Calculated properties

Te2SO7 [Pmn21] by r²SCAN and r²SCAN+rVV10 => static ε_r 14.8
Rb2SrCd2S4 [C2/m], +1% biaxial strain in the (001) plane by DFT (PBEsol) => static ε_r 11.0
monoclinic C4H6O6Zn [P2_1/c, monoclinic] by r²SCAN and r²SCAN+rVV10 => static ε_r 6.3
monoclinic MgY2F8 [C2/m, monoclinic] by DFT (PBEsol) => static ε_r 9.0
chalcopyrite lithium indium ditelluride, biaxial ε_∥ = +0.8%, (110) plane by r2SCAN meta-GGA => static ε_r 9.1; vs measured: unstrained LiInTe2 (tetragonal, I-42d): static permittivity = 7.9
orthorhombic La4Ga6O15 [Ima2, orthorhombic] by r2SCAN meta-GGA => static ε_r 21.1
GeS [P212121] by r2SCAN meta-GGA => static ε_r 17.2; vs measured: GeS (Pnma): static permittivity = 25.1 (along c)
scheelite-type LuVO4 [I41/a] by r2SCAN meta-GGA => static ε_r 15.9
rhombohedral cesium hexafluoroaurate(V) [R-3, rhombohedral], biaxial ε_∥ = -1%, (10-10) plane by r2SCAN meta-GGA => static ε_r 4.3
monoclinic LiVF6 [C2/m, monoclinic], uniaxial strain ε = -2.4% along [001] by r2SCAN meta-GGA => static ε_r 7.4
rhombohedral Nb2Ru3Si2 [R3m, rhombohedral] by r2SCAN meta-GGA => static ε_r 54.3
hexagonal RbSrCO3F [P-6m2, hexagonal], biaxial ε_∥ = +2%, (10-10) plane by DFT (PBEsol) => static ε_r 8.2
cubic Mn4P6ON12 [I-43m, cubic] by r²SCAN and HSE06 => static ε_r 8.5
monoclinic Rb2TlInO4 [P2/m, monoclinic], biaxial ε_∥ = +1%, (010) plane by r2SCAN meta-GGA => static ε_r 12.4
Al2BiP [I-42d] by r²SCAN and r²SCAN+rVV10 => static ε_r 12.7
cubic Rb2LiInF6 [Fm-3m, cubic] by r2SCAN meta-GGA => static ε_r 7.5
rhombohedral NaLuBi2O6 [R3, rhombohedral] by DFT (PBEsol) (remark: doubtful) => static ε_r 22.0
MgCd2Zn2S5 [R3m] by DFT (PBEsol) => static ε_r 8.9
monoclinic CdInGaSe2Te2 [C2, monoclinic] by DFT (PBEsol) (remark: doubtful) => static ε_r 12.3
rhombohedral cadmium metastannate, uniaxial strain ε = -0.75% along [11-20] by r2SCAN meta-GGA => static ε_r 11.5
monoclinic ZnGe2F6 [C2/c, monoclinic] by r²SCAN and r²SCAN+rVV10 => static ε_r 6.1
tetragonal La2Ag2O2TeS [P4mm, tetragonal] by r2SCAN meta-GGA => static ε_r 22.6
monoclinic Sr5N2Se2 [C2/m, monoclinic] by r²SCAN and r²SCAN+rVV10 => static ε_r 16.1
CdCl2-type cobaltous chloride by PBE+D3 (remark: D3 may have made this false) => static ε_r 9.4
BaNd2ZnO5 [I4/mcm] by revPBE+D3 => static ε_r 27.3; vs measured: static permittivity = 22.6 (ceramic, microwave frequency)
c-diindium trioxide by DFT-LDA => static ε_r 10.9
orthorhombic AuCrGeSe3 [Cmcm, orthorhombic] by r²SCAN and PBEsol+U => static ε_r 44.4
hexagonal CsAcO2 [P6_3/mmc, hexagonal] by r2SCAN meta-GGA => static ε_r 18.0
triclinic ZnIn3AsSe4 [P1, triclinic] by r²SCAN and r²SCAN+rVV10 => static ε_r 10.9
monoclinic BaAu2GeSe2S2 [C2, monoclinic] by r²SCAN and r²SCAN+rVV10 => static ε_r 12.2